Task: estimate the PET-OMat-S (machine-learned potential) result for CdZnSSe in R3m (+1% (0001) biaxial strain).
Answer: lowest ω_opt(Γ) (< 0 if imaginary) 48.29 1/cm

Task: estimate the r2SCAN+rVV10 result for CdMnTe2 in R3m.
Answer: net magnetization 0.0 μB/atom

Q: What does HSE give for Li2MgS2 in P-4m2?
A: The calculated minimum direct energy gap is 4.36 eV, the calculated density is 1.87 g/cm3 and the energy above the convex hull of competing phases is 70 meV per atom.

Q: What does GGA-PBEsol give for Cs4TiSe4 in P-43m?
A: The total (electronic + ionic) dielectric constant is 8.

Task: estimate the r²SCAN result for Ti3CrC4 in Pm-3m.
Answer: heat of formation -0.7 eV per atom

Task: estimate the r²SCAN result for ordered Ga0.8Al0.2As in I-4.
Answer: mean atomic volume 23 A^3/atom

Q: What does r2SCAN+rVV10 give for Ga2TeS2 in I4_1md?
A: The calculated density is 4.34 g/cm3, the energy above the convex hull of competing phases is -18 meV per atom and the cohesive energy E_c is 3.63 eV per atom.

Q: What does HSE06+D3 give for orthorhombic CsAgCl2?
A: The mean atomic volume is 29 A^3/atom.
Experimentally, it has a volume of 29.84 Å³/atom (diffraction).

Task: estimate the GGA-PBE result for Cs3NaF4 in Pm-3m.
Answer: average ε_∞ 2.215, orientationally averaged refractive index in the long-wavelength limit 1.488 and birefringence (n_e − n_o) 0.000

Q: What does r²SCAN give for PrMnCo4 in Cmmm?
A: The calculated density is 7.81 g/cm3 and the N(E_F) is 0.66 per eV per atom.

Task: estimate the GGA-PBEsol result for MoRh3 in P-6m2.
Answer: calculated E_gap 0.0 eV

Task: estimate the r²SCAN result for NbNiB2 in Pnma.
Answer: calculated density 7.48 g/cm3, cohesive energy E_c 6.53 eV per atom and N(E_F) 0.428 per eV per atom

Q: What does revPBE give for V in Im-3m?
A: The electronic DOS in a window of about ±0.2 eV centered on the Fermi energy is 1.710 states/eV per atom, the avg. Fermi velocity v_F is 4.084 10⁵ m/s, the intraband plasma frequency ω_p (isotropic average) is 8.392 eV and the product of resistivity and electron mean free path, averaged over directions is 3.378 10⁻¹⁶ Ω m².
Measurements on it find a plasma energy of 5.29 eV (from infrared Drude fit, optical).

Q: What does GW (G0W0 from PBE) give for WMoS2Se2 in P-6m2 (remark: doubtful)?
A: The calculated E_gap is 1.0 eV.
In the lab, WMoS2Se2 (alloy, P63/mmc) shows an optical gap of 1.74 eV (nanostructure, UV-Vis absorbance).

Q: What does GGA-PBEsol give for AlB2-type LuB2 in P6/mmm?
A: The electronic DOS in a window of about ±0.2 eV centered on the Fermi energy is 0.289 states/eV per atom, the avg. Fermi velocity v_F is 6.887 10⁵ m/s, the shear modulus (VRH average) is 185.0 GPa, the VRH Young's modulus is 417.8 GPa, the elastic stiffness constant C11 is 451.4 GPa and the elastic stiffness constant C12 is 49.45 GPa.

Q: What does r²SCAN give for RbK2Mo3As3 in P2_1/m?
A: The calculated density is 4.36 g/cm3 and the cohesive energy E_c is 3.47 eV per atom.